DFT-r2SCAN predicts that La₃Cu₂Sn₄ in C2/m, No. 12 has an atomic volume of 26.0 A^3/atom.
SevenNet-0 (machine-learned potential) gives BaTaRuAs₂ in I4̄m2, No. 119 an atomic volume of 22.6 A^3/atom.
DFT-HSE06 predicts that V2MoSi in Ama2 has an atomic volume of 13.2 A^3/atom.
DFT-r2SCAN predicts that Pr₃NS₃ in Pnma, No. 62 has an atomic volume of 23.8 A^3/atom.
TPSS gives BaSbAsO6 in P312 an atomic volume of 15.0 A^3/atom.
DFT (LDA) gives ScTiNi₄Al₂ in P4/mmm, No. 123 an atomic volume of 12.5 A^3/atom.
DFT-PBEsol predicts that InB₄P₃As₂ in I4̄m2, No. 119 has an atomic volume of 15.3 A^3/atom.
PET-OMat-S (machine-learned potential) gives Pu₂Rh₂In in P4/mbm, No. 127 (under uniaxial strain of +2.4% in the [100] direction) an atomic volume of 21.2 A^3/atom.
SevenNet-0 (machine-learned potential) gives HfZrTaO₆ in Cmcm, No. 63 an atomic volume of 10.9 A^3/atom.
r²SCAN+D3(BJ) gives YRh₂Sn in P6₃/mmc, No. 194 an atomic volume of 19.0 A^3/atom.
DFT-r2SCAN predicts that Nd₃Ir₄Ge₁₃ in Pm3̄n, No. 223 has an atomic volume of 18.8 A^3/atom.
r²SCAN+rVV10 gives K2BePo2 in Ibam an atomic volume of 34.8 A^3/atom.
DFT-PBEsol predicts that Mg₆Cu₁₆Si₇ in Fm3̄m, No. 225 has an atomic volume of 13.3 A^3/atom. Experiment gives it a volume of 13.63 Å³/atom (diffraction).
TM gives LaAuO3 in Ama2 an atomic volume of 15.0 A^3/atom. Measurements on LaAuO3 (Pbcm) find a volume of 15.02 Å³/atom (diffraction).
DFT-HSE06 predicts that Sc₄BiTe₃ in Pmm2, No. 25 has an atomic volume of 26.0 A^3/atom.
DFT-r2SCAN predicts that MnPtAu2 in P4/mmm has an atomic volume of 16.2 A^3/atom.
DFT-r2SCAN predicts that BaSrAl in I4mm has an atomic volume of 42.3 A^3/atom.
DFT-HSE06 gives ordered SrZn₀.₅Hg₁.₅Al₂ in Amm2, No. 38 an atomic volume of 23.0 A^3/atom.
r²SCAN+U+rVV10 predicts that Co₂TaAsO₆ in P3̄, No. 147 has an atomic volume of 12.1 A^3/atom.
DFT-r2SCAN predicts that Ga₅NAs₄ in I4̄, No. 82 has an atomic volume of 19.9 A^3/atom.
PET-OMat-S (machine-learned potential) predicts that Pb5C2Ge3 in Cm has an atomic volume of 27.1 A^3/atom.
DFT-r2SCAN gives BiMn(AsO4)2 in Imm2 an atomic volume of 12.7 A^3/atom.
DFT-HSE06 gives PtCoNi in P3m1, No. 156 an atomic volume of 13.2 A^3/atom.
r²SCAN+U predicts that Zn₂Al₃CrO₈ in R3̄m, No. 166 has an atomic volume of 9.7 A^3/atom.
r²SCAN+rVV10 gives K₂NiCrSe₄ in Fddd, No. 70 an atomic volume of 25.8 A^3/atom.
PET-OMat-S (machine-learned potential) predicts that HgZnCdSe₃ in Cc, No. 9 has an atomic volume of 27.9 A^3/atom.
DFT-PBEsol gives BeCuP in R3̄m, No. 166 an atomic volume of 12.3 A^3/atom.
DFT-r2SCAN gives TaAuAl in P4/nmm, No. 129 an atomic volume of 17.1 A^3/atom.
r²SCAN+rVV10 gives ordered Rb₀.₅Na₀.₅AlCl₄ in R3̄, No. 148 an atomic volume of 26.4 A^3/atom.
DFT-PBEsol gives Cd₃S₂Se in Immm, No. 71 (at a pressure of 0.5 GPa) an atomic volume of 20.4 A^3/atom.
DFT-r2SCAN gives Pt₄Cu₇ in P1̄, No. 2 an atomic volume of 13.1 A^3/atom.
EAM (force field) predicts that W3MoCu2Al10 in P4/mmm has an atomic volume of 16.1 A^3/atom.